SmNiB4 (I4/mmm, 48 atoms per cell, 298 K) by measurement -> cell volume V 500.3 Å³, or 10.42 Å³ per atom
Te2SO7 (Pmn21, Z = 2, diffraction) by measurement -> cell volume V 286.7 Å³, or 14.33 Å³ per atom
ScAgSn (P-62m, 9 atoms per cell, X-ray diffraction) by measurement -> cell volume V 188.5 Å³, or 20.94 Å³ per atom
Nd2Zr2O7 (Fd-3m, Z = 8, diffraction) by measurement -> cell volume V 1219 Å³, or 13.86 Å³ per atom